Simulation summary

Ba4La2Ti3Nb2O18 (R-3m) was studied in r²SCAN, where its m* of holes parallel to the (001) plane equals 2.8 m₀.
SiSbTe3 (R-3) was studied in r2SCAN+rVV10, where its direction-averaged hole mass m_h (harmonic mean) equals 0.679 m₀.
La2IrSi3 (lanthanum iridium silicide) (Fmmm) was studied in r²SCAN, where its reflectance at 450 nm equals 46 %, its reflectance at 550 nm equals 48 %, its reflectance at 633 nm equals 48 % and its reflectance at 650 nm equals 47 %.
Within r2SCAN+U+rVV10, Cs3NaCr2Br9 (P-3m1) is found to have a density of states effective mass for electrons of 0.42 m₀, a N_C (300 K) of 6.9e+18 cm^-3, an energy separation to the next conduction band of the same spin of 0.21 eV, a ΔE from CBM to opposite-spin CBM of 2.40 eV, a m_h of 2.3 m₀ and a hole DOS mass m_dh of 4.1 m₀.
Kr (Fm-3m) (+3% biaxial strain in the (111) plane) was studied in HSE06+D3, where its effective mass of electrons equals 0.53 m₀. In the lab, unstrained Kr (solid, Fm-3m) shows an electron mass of 0.5 m_e (from Wannier series of methyl iodide impurity, impurity absorption spectra).
Within r2SCAN+U, Ni2Pt3O8 (nickel platinum oxide) (C2/m) is found to have a hole eff. mass (3° from ab-plane normal) of 1.1 m₀, an effective hole mass along a direction 3° from the a axis of 2.5 m₀ and an effective mass of holes in the b direction of 2.6 m₀.
Within r2SCAN+rVV10, Tl2CS3 (001) (C2/c) (outermost layer S, subsurface Tl) is found to have a calculated energy gap at the surface of 1.67 eV.
Within HSE, CeNpSe2S (Cmcm) is found to have a calculated min. direct gap of 0.85 eV.
LaScCo4B4 (lanthanum scandium cobalt boride) (P4/mmm) was studied in r²SCAN, where its n(La 5d) per atom summed over filled states equals 2.1, its mean energy of the filled lanthanum 5d states measured from the Fermi level equals -2.83 eV, its n(La 4f) per atom summed over filled states equals 0.2, its mean energy of the filled lanthanum 4f states measured from the Fermi level equals -2.04 eV, its n(Sc 3d) per atom summed over filled states equals 1.8 and its mean energy of the filled scandium 3d states measured from the Fermi level equals -3.11 eV.
Within r2SCAN shifted to the HSE06 gap, Li3SbO4 (P2/c) is found to have a direct absorption onset at α = 1 μm⁻¹ of 5.44 eV, a calculated excess of the optical onset over the energy gap of 0.30 eV, a direct absorption onset at α = 10 μm⁻¹ of 5.81 eV, a direct contribution to the absorption coefficient at 589 nm of 0.00 per μm and a η_max of an ideal 0.5 μm thick solar cell (direct transitions only) of 0.0 %.
Within r2SCAN+rVV10 with HSE06 band edges, the point defect N_S in NbS3-I (P-1) (site 2i at 0.04 0.13 0.84) is found to have an emission bandwidth at 300 K for hole capture by a center of charge -1 of 0.31 eV.
normal spinel Mg2SnO4 was studied in r²SCAN, where its n(Sn 5s) per atom summed over filled states equals 0.7, its barycentre of the filled part of the Sn 5s band referenced to the valence band edge E_v equals -5.77 eV, its n(Sn 5p) per atom summed over filled states equals 1.0, its barycentre of the filled part of the Sn 5p band referenced to the valence band edge E_v equals -3.15 eV, its n(O 2p) per atom summed over filled states equals 5.3 and its barycentre of the filled part of the O 2p band referenced to the valence band edge E_v equals -1.74 eV.
Ba3SrCa2W2O12 (P1) was studied in r²SCAN (remark: signs depend on the cell's orientation), where its SHG tensor component d33 equals -0.63 pm/V, its SHG tensor component d16 equals -0.37 pm/V, its SHG tensor component d32 equals 0.27 pm/V, its SHG tensor component d22 equals 0.24 pm/V, its SHG tensor component d31 equals 0.18 pm/V and its SHG tensor component d12 equals 0.18 pm/V.
Ca3Ni8Cu intermetallic (R-3m) was studied in r2SCAN+SOC, where its net spin magnetization equals 0.18 T.
Within r²SCAN, the (001) surface of Au5Cu4 intermetallic (I4/mmm) (5.5 Å film) (remark: doubtful: the k-mesh, or the interpolation on it, may be too coarse) is found to have a WF of 4.68 eV.
Li2Nb3Cl9 (lithium niobium chloride) (C2/m) was studied in r²SCAN, where its volume equals 25.6 A^3/atom.
Within r²SCAN, Er2Al intermetallic (Pnma) is found to have an ε″ (interband, 0.5 eV) of 52, an ε″ (interband, 0.75 eV) of 41, an ε″ (interband, 1 eV) of 36, an ε″ (interband, 1.25 eV) of 34, an ε″ (interband, 1.5 eV) of 25 and an ε″ (interband, 2 eV) of 18.
Within r2SCAN+rVV10, C4H2ClN3O2 (Pna21) is found to have a volume of 11.6 A^3/atom. In the lab, C4H2ClN3O2 (Pna21) shows a volume of 12.69 Å³/atom (293 K, diffraction).
Within r2SCAN+rVV10 with HSE06 band edges, the point defect Se_Zn in ordered Mg0.5Zn0.5Se (R3m) (in the growth that favours it most) is found to have a defect formation energy ΔH_D,q (q = +2, E_F = E_V) of 0.70 eV, a defect formation energy ΔH_D,q (q = +1, E_F = E_V) of 0.98 eV, a defect formation energy ΔH_D,q (q = 0, E_F = E_V) of 1.79 eV, a defect formation energy ΔH_D,q (q = -1, E_F = E_V) of 3.69 eV and a defect formation energy ΔH_D,q (q = -2, E_F = E_V) of 5.86 eV.
Ga2AlN3 (gallium aluminum nitride) (Imm2) was studied in HSE, where its electronic contribution to the dielectric constant equals 4.81, its refractive index n equals 2.19, its n_max − n_min equals 0.003, its reflectivity below the band gap equals 0.140 and its α_e equals 8.86 Å³ per formula unit.
Within r2SCAN+rVV10, Ga2Te5(100) [I4/m]/CdAs2(100) [I4122] is found to have an ideal work of separation of 0.477 J m⁻², a shortest film–substrate distance of 2.80 angstrom and an interface dipole Δ of 1.16 eV.
MoMnSi (molybdenum manganese silicide) (P-62m) was studied in r²SCAN, where its mean Bader charge on molybdenum atoms equals 0.37 e, its mean Bader charge on manganese atoms equals 0.34 e and its mean Bader charge on silicon atoms equals -0.71 e.
SrCaB5O9Cl·H2O (P1) was studied in r²SCAN, where its r.m.s. amplitude of vibration of hydrogen parallel to the a axis at 298 K equals 0.172 angstrom, its square root of the b-axis mean-square displacement of H at 298 K equals 0.191 angstrom, its u_rms,∥c(H, 298 K) equals 0.172 angstrom, its r.m.s. amplitude of vibration of boron parallel to the a axis at 298 K equals 0.065 angstrom, its square root of the b-axis mean-square displacement of B at 298 K equals 0.076 angstrom and its u_rms,∥c(B, 298 K) equals 0.076 angstrom.
Pd4CuAgAu2 intermetallic (P4/mmm) was studied in r²SCAN, where its ε″ (interband, 0.5 eV) equals 61, its ε″ (interband, 0.75 eV) equals 34, its ε″ (interband, 1 eV) equals 28, its ε″ (interband, 1.25 eV) equals 24, its ε″ (interband, 1.5 eV) equals 20 and its ε″ (interband, 2 eV) equals 16.